| compound | space group | system | theory | remark | result | experimental value |
|---|---|---|---|---|---|---|
| Lu₂MgSiO₆ | P2₁/c | - | r2SCAN | - | enthalpy of formation -3.43 eV per atom | - |
| Ti4MoC5 | R-3m | dilute Au solute | r2SCAN | - | dilute heat of solution of Au 3.27 eV; solution enthalpy ΔH_sol of Au at the solid solubility limit 3.34 eV; ΔV_rel(Au) 17.8 Å³ | - |
| barium platinum oxide (BaPt₂O₆) | P3̄1m | - | r2SCAN | - | F_vib including zero-point energy at 50 K 64 meV atom⁻¹; F_vib including zero-point energy at 100 K 62 meV atom⁻¹; F_vib including zero-point energy at 200 K 50 meV atom⁻¹; F_vib including zero-point energy at 298 K 31 meV atom⁻¹; F_vib including zero-point energy at 600 K -63 meV atom⁻¹; F_vib including zero-point energy at 1000 K -244 meV atom⁻¹ | - |
| Zr2TiNi2 | Immm | - | r2SCAN | - | theoretical band-gap energy 0.00 eV | - |
| rubidium sodium tungsten sulfide (RbNaWS₄) | P2₁/m | - | r²SCAN+rVV10 | - | E_coh (SOC) 4.23 eV per atom | - |
| potassium palladium hydride (K₃PdH₅) | P4/mbm | - | r2SCAN | - | electron Fröhlich parameter αe 4.73; polaron binding energy for electrons 190 meV; electron-polaron mass m_pol 3.7 mₑ; hole Fröhlich coupling constant 5.86; mean polar LO phonon energy 38 meV | - |
| Cs2Pb(NO3)2Cl2 | I41/amd | - | r2SCAN | - | mh (∥ ab) 0.28 mₑ | - |
| AgRhSe2 | R-3m | holes | HSE06 with spin–orbit coupling | - | peak τ-scaled power factor σS²/τ at room temperature under the constraint abs(S) ≥ 100 μV K⁻¹ 4.0 ×10¹⁰ W/(m K² s) | - |
| YCuOS | P2₁ | - | HSE06 | - | theoretical band-gap energy 2.99 eV | - |
| NdCuOTe | P4/nmm | hole carriers | HSE06 | - | thermoelectric power at 900 K and a carrier density of 1e+18 cm⁻³ 707 uV/K; thermoelectric power at 900 K and a carrier density of 1e+19 cm⁻³ 509 uV/K; thermoelectric power at 900 K and a carrier density of 1e+20 cm⁻³ 311 uV/K; thermoelectric power at 900 K and a carrier density of 1e+21 cm⁻³ 124 uV/K | - |
| beryllium selenide (BeSe) | P4/nmm | uniaxial strain ∥ [100]: +0.5% | r²SCAN+D3(BJ) | without LO-TO splitting | highest Γ-point phonon frequency 617 cm-1 | BeSe (F-43m): highest zone-centre phonon = 501 cm⁻¹ (film, Raman scattering) |
| Cs2ScInBr6 | R-3 | - | HSE06 | - | theoretical Eg (direct) 3.14 eV; theoretical E_gap with SO coupling 3.12 eV | - |
| Pb₄SnTeS₄ | R3m | - | perturbation theory (r²SCAN) | - | high-frequency dielectric constant used as input to AMSET 18.4 | - |
| rhodium vanadium oxide (RhVO₄) | I4₁md | - | r2SCAN | - | mean Bader charge on rhodium atoms 1.57 e; mean Bader charge on vanadium atoms 2.31 e; mean Bader charge on oxygen atoms -0.97 e | - |
| K2PdSe2 | Cmc21 | - | PBEsol | - | cell volume per atom 27.3 Å^3/atom | - |
| Au2AgTe4 | C2/c | neutral Au interstitial, 28-atom cell | r2SCAN | - | average DOS within approximately ±0.4 eV of the Fermi level 0.371 states/eV per atom | - |
| lithium tantalum niobium oxide (Li₂TaNbO₆) | Imm2 | - | PBEsol | - | enthalpy of formation -2.60 eV per atom | - |
| Ta-Nb-Al compound Ta₈Nb₂Al | P1̄ | - | r2SCAN | - | mean Bader charge on tantalum atoms -0.03 e; mean Bader charge on niobium atoms 0.15 e; mean Bader charge on aluminum atoms -0.06 e | - |
| SrCaAu2Ge2 | P-3m1 | - | r2SCAN | - | Sr atomic magnetic moment μ(Sr) 0.05 μ_B; Ca atomic magnetic moment μ(Ca) 0.04 μ_B; Au atomic magnetic moment μ(Au) 0.06 μ_B; Ge atomic magnetic moment μ(Ge) 0.14 μ_B | - |
| P-4m2 AlGaAs2(001) [zincblende (100)] on Pmc21 InGaN2(100) [wurtzite (11-20)] | - | - | r²SCAN+rVV10 | - | shortest interatomic distance across the interface 1.90 Å | - |
| Pd-Au-Ga compound Pd₆Au₅Ga | Immm | - | r2SCAN | - | density of states at the Fermi level 0.26 per eV per atom | - |
| Zr-Pd-Au-Tl compound ZrPdAuTl | F4̄3m | - | PBEsol | without LO-TO splitting | highest Γ-point phonon frequency 137 cm-1 | - |
| Pd-In-Cu compound Pd₅In₂Cu | I4/mmm | - | PBEsol | - | elastic stiffness c44 84.21 GPa; Poisson's ratio (Voigt–Reuss–Hill average) 0.345; longitudinal sound velocity vl (polycrystalline) 4.681 km/s; transverse elastic wave velocity in the polycrystal 2.279 km/s; elastic Debye temperature θD 306.9 K | - |
| barium indium oxide (Ba₂In₂O₅) | Pmm2 | for T = 300 K | r2SCAN | - | lattice thermal conductivity 2.5 W/m·K; κ_lat without phonon-isotope scattering 2.5 W/m·K; κ_lat (grain size 100 nm) 1.9 W/m·K; lattice thermal diffusivity 1.2 mm²/s; CV 2.13 MJ/(m³ K); mode-heat-capacity-weighted average anharmonic linewidth as a percentage of frequency 4.3 | - |
| Ce₄CS₃ | P2/c | - | r2SCAN | - | Ce 5d PDOS per atom integrated over occupied states 2.0; Ce 4f PDOS per atom integrated over occupied states 1.2; band center ε_4f − EF of occupied Ce states -0.47 eV; C 2p PDOS per atom integrated over occupied states 3.1; band center ε_2p − EF of occupied C states -1.73 eV; S 3p PDOS per atom integrated over occupied states 4.5 | - |
| molybdenum sulfide (MoS₂) | P6̄m2 | hole carriers | HSE06 with spin–orbit coupling | - | thermoelectric power at room temperature and a carrier density of 1e+18 cm⁻³ 487 uV/K; thermoelectric power at room temperature and a carrier density of 1e+19 cm⁻³ 292 uV/K; thermoelectric power at room temperature and a carrier density of 1e+20 cm⁻³ 118 uV/K; thermoelectric power at room temperature and a carrier density of 1e+21 cm⁻³ 46 uV/K | - |
| InAlPAs | Pmm2 | uniaxial strain ∥ [001]: -0.75% | r²SCAN+D3(BJ) | - | cell volume per atom 23.8 Å^3/atom | - |
| scandium cadmium carbide (Sc₂Cd₂C) | R3̄m | - | r2SCAN | - | density of states at the Fermi level 0.53 per eV per atom | - |
| YMgScS4 | Imma | at 600 K | r2SCAN | - | lattice thermal conductivity 4.0 W/m·K; κ_lat without phonon-isotope scattering 4.0 W/m·K; κ_lat (grain size 100 nm) 2.6 W/m·K; lattice thermal diffusivity 2.3 mm²/s; CV 1.74 MJ/(m³ K); mode-heat-capacity-weighted average anharmonic linewidth as a percentage of frequency 2.6 | - |
| CaGeF₆ | R3̄ | for T = 300 K | r2SCAN | - | size of cubic forces relative to harmonic forces in per cent for classical thermal motion 17; percentage share of four-phonon interactions in the scattering of heat-conducting phonons 34; coherences' conductivity κC as a percentage of total lattice thermal conductivity 22 | - |
| Sc-Nb-Al compound ScNb₂Al₄ | I4/mmm | (100)-oriented surface, outermost layer 2 Al, subsurface ScNb₂ | r2SCAN | - | work function φ 4.42 eV | - |
| cobalt boride (Co₃B) | Pnma | dilute Ir dopant | r2SCAN | it replaces Co | dissolution energy at saturation 0.02 eV; ΔV 4.4 Å³ per solute atom; impurity moment μ_imp 0.3 μ_B | - |